Simulation summary

1. Li7Na (Im-3m): mBEEF DOS within ~0.4 eV of EF 0.407 states/eV per atom
2. NbZr4C5 (I4/mmm), hafnium replacing niobium (Hf_{Nb}), 1-in-5 replacement: r²SCAN+D3(BJ) DOS within ~0.4 eV of EF 0.187 states/eV per atom
3. Al2GaZr (P4/mmm): DFT-r2SCAN DOS within ~0.4 eV of EF 0.419 states/eV per atom
4. CoW (Pmma): DFT (LDA) DOS within ~0.4 eV of EF 0.923 states/eV per atom
5. Mn2FeGe (P4/mmm), V substituting for Mn, 1 in 16: DFT-PBEsol (remark: doubtful) DOS within ~0.4 eV of EF 0.769 states/eV per atom, spin polarization ratio near the Fermi energy 15.16 %, net μ_spin per cell 43.95 Bohr magnetons, highest spin magnetic moment among all atomic sites 2.166 Bohr magnetons
6. ScNiP (Pnma): DFT-r2SCAN DOS within ~0.4 eV of EF 0.228 states/eV per atom
7. corundum-type Ti2O3, palladium replacing titanium (Pd_{Ti}), 1-in-16 replacement: DFT-PBEsol DOS within ~0.4 eV of EF 0.515 states/eV per atom
8. Ga3NPAs (Cm): DFT-PBEsol DOS within ~0.4 eV of EF 0.034 states/eV per atom
9. Ga3In3PSb5 (Pmm2): DFT-HSE06 DOS within ~0.4 eV of EF 0.320 states/eV per atom
10. PbHg3Te4 (Pm): rMS-RPBEl (remark: doubtful: a label or description may not fit the structure that was computed) DOS within ~0.4 eV of EF 0.228 states/eV per atom
11. PbPt6Ta (Amm2), +1% biaxial strain parallel to (100), zero out-of-plane strain: DFT-r2SCAN DOS within ~0.4 eV of EF 0.501 states/eV per atom, elastic strain energy 4.217 meV atom⁻¹, ⟨σ∥⟩ (tension positive) 3.966 GPa
12. Ni2TiGe2 (I4/mmm): DFT-PBEsol DOS within ~0.4 eV of EF 0.763 states/eV per atom
13. Sn6Mn6Zr (P6/mmm): DFT-r2SCAN DOS within ~0.4 eV of EF 0.664 states/eV per atom, spin polarization ratio near the Fermi energy -40.01 %, highest spin magnetic moment among all atomic sites 3.728 Bohr magnetons [measured: ordered moment 2.11 μB (for Mn, at 2 K, by neutron diffraction)]
14. NbZr2Hf3N6 (P3m1): rSCAN DOS within ~0.4 eV of EF 0.273 states/eV per atom
15. D022 Al3Ta (I4/mmm), antimony replacing tantalum (Sb_{Ta}), 1-in-9 replacement: DFT-HSE06 DOS within ~0.4 eV of EF 0.259 states/eV per atom
16. HfZr3Pt4Pd8 (I4/mmm): DFT-PBEsol DOS within ~0.4 eV of EF 0.458 states/eV per atom, ΔH_mix relative to HfPtPd2 (P4/mmm) and ZrPtPd2 (P4/mmm) 0.807 meV atom⁻¹